Crystal  Space group  Method  Result  measured
zircon-type LuPO4  -  PET-OMAD-S (machine-learned potential)  average linear CTE at room temperature -0.374 ppm/°C; basal-plane linear expansion coefficient α_⊥ at room temperature 0.709 ppm/°C; linear thermal expansion coefficient parallel to the c axis at room temperature -2.542 ppm/°C; Gruneisen gamma at room temperature -0.050; C_p at room temperature 103.92 J/(mol K); S at 298.15 K 110.94 J/(mol K)  linear thermal expansion coefficient 6.44 10⁻⁶/K (zircon, 298 to 1273 K, average over axes, high-temperature XRD), linear thermal expansion coefficient 6 10⁻⁶/K (in the basal plane, 298 to 1273 K, high-temperature powder XRD), linear thermal expansion coefficient 7.25 10⁻⁶/K (zircon, along c, 298 to 1273 K, high-temperature XRD), heat capacity 99.72 J/(mol K) (298.15 K, fit to adiabatic and drop calorimetry), standard entropy 99.72 J/(mol K) (298.15 K, adiabatic calorimetry)
Bi2NiO6  Pnnm, orthorhombic  r²SCAN+U  phonon entropy S_ph(50 K) 13.5 J/(mol K); phonon entropy S_ph(100 K) 47.7 J/(mol K); phonon entropy S_ph(200 K) 122.4 J/(mol K); phonon entropy S_ph(298 K) 186.3 J/(mol K); phonon entropy S_ph(600 K) 324.9 J/(mol K); phonon entropy S_ph(1000 K) 434.7 J/(mol K)  -
AlHfVO6  Pna21, orthorhombic  PET-MAD, harmonic, on a structure that the potential relaxed and DFT didn't  upper-to-lower edge frequency ratio of the lowest phonon band gap (machine-learning potential, 1 if no gap) 1.02; zero-point energy from a machine-learned potential 78.9 meV/atom; vibrational entropy at 298 K from a machine-learning potential 134.1 J/(mol K)  -
Ca3Pd2Zn2  Pbcm, orthorhombic  r²SCAN  energy above the hull (EAH) 0.0 meV/atom; cohesive energy E_c 3.07 eV per atom; density of states at the Fermi energy 0.47 per eV per atom; band-structure Sommerfeld coefficient γ_band 7.77 mJ/(mol K²); ρ 4.88 g/cm3  -